First-principles data

| crystal | symmetry | system | method | volume [Å³/atom] | lab value |
|---|---|---|---|---|---|
| MgHfPdCu | F-43m | - | r²SCAN | 16 | - |
| LaAgAl5 | P4/mmm | - | r²SCAN | 20 | - |
| Al1 As1 H1 Na1 | P6₃mc | - | CAM-B3LYP | 19 | - |
| Cd2 Ge3 O8 | C2/m | -1.2% [100] uniaxial strain | CHGNet 0.3.0 (machine-learned potential) | 12 | - |
| molybdenum | Im3̄m | ε_biax = +0.8% in the (110) plane | GGA-PBEsol | 15 | unstrained Mo (Im-3m): volume = 15.58 Å³/atom (diffraction) |
| trisilver phosphate | P4̄3m | - | r²SCAN | 14 | Ag3PO4 (P-43n): volume = 13.68 Å³/atom (diffraction) |
| Au1 C2 Na1 | C2/m | - | optB86b-vdW | 18 | - |
| In2 Mg4 Sr1 Zn1 | R3̄m | - | r²SCAN | 24 | - |
| Co2Sb3 | R-3c | - | GGA-PBEsol | 19 | - |
| Ag3Cu | P4/nmm | - | GGA-PBEsol | 15 | - |
| Ba1 Nb2 O7 Rb2 | C2/m | - | r²SCAN | 16 | - |
| Ca2NiCuAs2 | P-6m2 | - | r²SCAN | 20 | - |
| zinc monoxide | P3m1 | - | GGA-PBEsol | 12 | ZnO (P63mc): volume = 11.90 Å³/atom (293 K, diffraction) |
| Nb2VSe2S4 | P3m1 | - | r2SCAN+rVV10 | 21 | - |
| Au7 La3 Si4 | C2/m | - | r²SCAN | 20 | - |
| Cr3Si | Pm-3n | -3.6% biaxial strain in the (001) plane | GGA-PBEsol | 11 | unstrained Cr3Si (Pm-3n): volume = 11.81 Å³/atom (diffraction) |
| ordered BaScAs₀.₅P₀.₅ | Imma | - | GGA-PBEsol | 31 | - |
| CsTlBr4 | P21/c | - | r2SCAN+rVV10 | 37 | - |
| Au1 P1 Sn2 | R3m | - | r²SCAN | 22 | - |
| Ag3 Nb5 | Cmm2 | - | r²SCAN | 18 | - |
| Zn3In3AsP2Te3 | Cm | - | MACE-MPA-0+D3(BJ) (machine-learned potential) | 27 | - |
| ordered Mg₀.₅Zn₀.₅Se₀.₅S₀.₅ | P1 | ε_biax = +2.4% in the (001) plane | LDA | 22 | - |
| Fe7 Ru1 | Fm3̄m | - | r2SCAN+rVV10 | 12 | - |
| TlCuPS3 | P21/c | - | r²SCAN | 23 | - |
| ordered Mg₀.₂₅Zn₀.₇₅Se₀.₂₅Te₀.₅S₀.₂₅ | Pm | - | r2SCAN+rVV10 | 25 | - |
| titanium(IV) telluride | P6₃mc | - | r2SCAN+rVV10 | 28 | TiTe2 (P-3m1): volume = 26.76 Å³/atom (diffraction) |
| Y6N5F | C2/m | - | r²SCAN | 15 | - |
| wurtzite beryllium monoxide | - | -1% [11̄00] uniaxial strain | GGA-PBEsol | 7 | unstrained BeO (P63mc): volume = 6.90 Å³/atom (diffraction) |
| Sc2Ni2In | Cmmm | - | r²SCAN | 17 | - |
| KCeCdCl6 | P-31c | - | r2SCAN+U | 32 | - |
| TiV2Te6 | P-1 | - | r2SCAN+rVV10 | 27 | - |
| Zr3VN4 | Pmm2 | - | r2SCAN+D3(BJ)-ATM | 11 | - |